Computed values

| Compound | Symmetry | Case | experiment | Method | Remark | Result |
|---|---|---|---|---|---|---|
| SiC | - | Cl migration by the interstitial mechanism, 4H, charge -1 | - | HSE06 | this method missed its lab check | migration barrier in the (0 0 1) plane 1.27 eV |
| RhS₂Te | R3̄m, no. 166 | - | - | r2SCAN | - | S quadrupolar coupling magnitude 5.86 MHz; highest-frequency S NQR line 2.93 MHz |
| Fe5Al4 | I4/mmm | (110) surface | - | r2SCAN | - | WF 4.64 eV |
| Fe₂Na₄O₅ | P2₁/c, no. 14 | - | - | r²SCAN+U | - | largest spin magnetic moment in an atom-centered sphere 3.64 Bohr magnetons; E(best non-AM order) − E(best AM order) -0.4 meV per magnetic atom |
| O₄SnZr | I4̄m2, no. 119 | - | - | r2SCAN | signs depend on the cell's orientation | electro-optic coefficient r51 3.25 pm/V; electro-optic coefficient r13 1.90 pm/V |
| K5AtCl4 | R-3m | - | - | r²SCAN shifted to the HSE06 gap + SOC | - | n_∞ 1.64; clamped-ion dielectric permittivity ε(∞) 2.69; index of refraction n for 589 nm light 1.67; birefringence in the long-wavelength limit 0.006; double refraction for 589 nm light 0.005; ν_d 26 |
| vacancy-ordered double perovskite Br₆Cs₂Te | - | - | optical gap 2.68 eV (powder, UV-visible absorption) | HSE06 | - | calculated VBM–CBM gap 2.82 eV |
| PbSb₂Te₄ | R3̄m, no. 166 | at 300 kelvin | - | r²SCAN+rVV10 | - | median mean free path of heat-carrying phonons 8.8 nm; median heat-carrier speed 1.2 km s⁻¹; median phonon scattering time for heat-carrying modes 7.8 ps |